DFT results

HfSeS2 (space group Pm) was studied in r2SCAN+D4, where its average volume per atom equals 21.6 A^3/atom.
MgIrZn2 (space group Fm-3m) was studied in DFT-r2SCAN, where its average volume per atom equals 14.4 A^3/atom.
InPb2Te (space group R-3m) was studied in DFT-PBE, where its average volume per atom equals 33.4 A^3/atom.
Within DFT-r2SCAN, K3BrO (space group Pm-3m) is found to have an average volume per atom of 28.1 A^3/atom.
Within DFT-PBE, baddeleyite (zirconia) is found to have an average volume per atom of 12.0 A^3/atom. In the lab, it shows a volume of 11.88 Å³/atom (diffraction).
SrB2C2 (space group I4/mcm) was studied in r2SCAN+rVV10, where its average volume per atom equals 11.8 A^3/atom.
TiHfCP (space group P3m1) was studied in DFT-PBEsol, where its average volume per atom equals 13.6 A^3/atom.
Rb3CrO4F (space group I4/mcm) was studied in DFT-r2SCAN, where its average volume per atom equals 18.8 A^3/atom.